Ni₇Ge (Fm3̄m) ((001) plane strained biaxially by +3.6%) was studied in PET-OMat-S (machine-learned potential) (remark: without LO-TO splitting), where its top optical phonon equals 289 cm⁻¹.
Within PET-OMat-S (machine-learned potential), ordered GaP₀.₈Sb₀.₂ (I4̄m2) (remark: without LO-TO splitting) is found to have a top optical phonon of 354 cm⁻¹.
BaAsS₃ (P2₁/c) was studied in r²SCAN+rVV10 (remark: without LO-TO splitting), where its top optical phonon equals 450 cm⁻¹.
Within r2SCAN, Fe7Si2O12 (C2/c) (remark: without LO-TO splitting) is found to have a top optical phonon of 848 cm⁻¹.
Within SevenNet-0 (machine-learned potential), Nb₂TiZr₂N₅ (I4mm) (remark: without LO-TO splitting) is found to have a top optical phonon of 608 cm⁻¹.
Within r²SCAN+rVV10, ZnBa₂AsN (P2₁/m) (remark: without LO-TO splitting) is found to have a top optical phonon of 553 cm⁻¹.
IrV₅ (Cmmm) was studied in PET-MAD-S 1.6 (machine-learned potential) (remark: without LO-TO splitting), where its top optical phonon equals 279 cm⁻¹.
ZrVSn (P4/nmm) was studied in r2SCAN (remark: without LO-TO splitting), where its top optical phonon equals 294 cm⁻¹.
Ca2AlF8 (C2/m) (+4.5% shear strain between [100] and [010]) was studied in HSE06 (remark: without LO-TO splitting), where its top optical phonon equals 589 cm⁻¹.
Within PBEsol, Sc₃AsS₂ (P3̄m1) (remark: without LO-TO splitting) is found to have a top optical phonon of 318 cm⁻¹.
AlZn₂La₃Mg₃ (P6̄2m) was studied in HSE06 (remark: without LO-TO splitting), where its top optical phonon equals 265 cm⁻¹.
PtCsO₆I (P312) was studied in r2SCAN (remark: without LO-TO splitting), where its top optical phonon equals 662 cm⁻¹.
Within r2SCAN, open-framework silicon (Si24) (Cmcm) (shear strain of +1.12% between the [010] and [001] directions) (remark: without LO-TO splitting) is found to have a top optical phonon of 535 cm⁻¹. Measurements on unstrained Si (diamond cubic, Fd-3m) find a highest zone-centre phonon of 520 cm⁻¹ (single crystal, micro-Raman).
MoPt2Au2 (P-3m1) was studied in HSE06 (remark: without LO-TO splitting), where its top optical phonon equals 247 cm⁻¹.
CdYCsSe₃ (Cmcm) was studied in r2SCAN (remark: without LO-TO splitting), where its top optical phonon equals 216 cm⁻¹.
CoYSb₂ (P4/nmm) was studied in MACE-MPA-0 (machine-learned potential) (remark: without LO-TO splitting), where its top optical phonon equals 209 cm⁻¹.
MoSnIn₂O₈ (Cmmm) was studied in r2SCAN (remark: has imaginary modes; without LO-TO splitting), where its top optical phonon equals 803 cm⁻¹.
Within r2SCAN, 211 MAX phase AlTa₂C (+2.4% (101̄0) biaxial strain, out-of-plane dimension fixed) (remark: without LO-TO splitting) is found to have a top optical phonon of 651 cm⁻¹.
Within r²SCAN+U, V₃AlO₆ (C2) (remark: has imaginary modes; without LO-TO splitting) is found to have a top optical phonon of 751 cm⁻¹.
Within PBEsol+U, MoLuO₄ (C2/c) (remark: without LO-TO splitting) is found to have a top optical phonon of 795 cm⁻¹.
Sn₂Co₂Ba (I4/mmm) was studied in PBEsol (remark: without LO-TO splitting), where its top optical phonon equals 243 cm⁻¹.
InMoCa₂N (P4/mmm) was studied in PBEsol (remark: without LO-TO splitting), where its top optical phonon equals 518 cm⁻¹.
Cu₇Ge (Fm3̄m) was studied in HSE12s (remark: without LO-TO splitting), where its top optical phonon equals 226 cm⁻¹.
InV₃ (Pm3̄n) was studied in r2SCAN (remark: without LO-TO splitting), where its top optical phonon equals 250 cm⁻¹.